DFT results

- L21 Co2GeMn: r2SCAN meta-GGA spin moment per Co atom 1.04 μ_B, spin moment per Mn atom 3.17 μ_B [measured: ordered moment = 0.93 μB (for Co, XMCD), ordered moment = 3.6 μB (L21, for Mn)]
- L21 Co2FeSi: r2SCAN+D4 spin moment per Co atom 1.53 μ_B, spin moment per Fe atom 3.09 μ_B [measured: ordered moment = 1.2 μB (L2_1 full Heusler, for Co, 300 K, XMCD at L2), ordered moment = 2.6 μB (L2_1 full Heusler, for Fe, 300 K, XMCD at L2)]